Task: estimate the DFT-r2SCAN result for Ni5Al6O14 [P2/m].
Answer: magnetic moment 0.00 μB/atom

Q: What does DFT-r2SCAN give for SrYb(CN2)Br2 [Cm]?
A: The electron density of states mass is 0.45 m_e, the effective density of conduction states at 300 K is 7.6e+18 per cm³, the distance to the next conduction band is 0.52 eV, the hole density of states mass is 44 m_e, the effective density of valence states at 300 K is 7.3e+21 per cm³ and the distance to the next valence band is 0.00 eV.

Q: What does DFT-r2SCAN give for a (001)-oriented surface of SrCuF4 [I4/mcm] (terminated by a half layer of Cu, with 2 F beneath)?
A: The surface energy is 0.53 J/m2.

Q: What does MACE-MPA-0 (machine-learned potential) give for Hg3S2Se [R3m]?
A: The shear modulus (Hill average) is 13.52 GPa, the Young's modulus (Hill average) is 36.82 GPa, the elastic constant C11 is 62.89 GPa, the elastic constant C12 is 37.44 GPa, the elastic constant C13 is 30.78 GPa and the elastic constant C33 is 77.41 GPa.

Q: What does DFT-r2SCAN give for calcium metagermanate [C2/c]?
A: The shear modulus is 41.1 GPa, the Young's modulus is 108 GPa, the Poisson ratio is 0.31, the density is 3.98 g/cm³, the hydrostatic bulk modulus is 91.7 GPa and the universal anisotropy index is 1.7.
As measured, CaGeO3 (orthorhombic perovskite, Pnma) has a bulk modulus of 194 GPa (single crystal, high-pressure single-crystal X-ray diffraction). As measured, CaGeO3 (perovskite, Pnma) has a shear modulus of 109 GPa (isotropic aggregate) and a density of 5.17 g/cm³.

Task: estimate the DFT-HSE06 result for Ga16Al15Si2As31 [P1].
Answer: computed band gap with spin-orbit coupling 1.74 eV

Task: estimate the r2SCAN+SOC result for CrNiAs [Pnma].
Answer: spin magnetisation 0.89 T
Experimentally, CrNiAs (P-62m) has a saturation moment per atom of 0.3713 μB (powder, 4.2 K, SQUID magnetometry).

Task: estimate the r2SCAN+SOC result for LiRh2Si2 [P4/mbm] (remark: The undoped crystal's own electrons and holes change the coefficient by 10 μV/K or more up to 10²¹ per cm³ at 300 K, up to 10²¹ at 600 K and up to 10²¹ at 900 K, and the second set's often at heavier doping and lower temperature too. Those values hang on the overlap, and on giving electrons and holes the same relaxation time. HSE06 gives these bands no gap).
Answer: undoped Seebeck coefficient (a, 300 K) 5 μV/K, undoped Seebeck coefficient (a, 600 K) 6 μV/K, undoped Seebeck coefficient (a, 900 K) 5 μV/K, undoped Seebeck coefficient (c, 300 K) 3 μV/K, undoped Seebeck coefficient (c, 600 K) 5 μV/K and undoped Seebeck coefficient (c, 900 K) 7 μV/K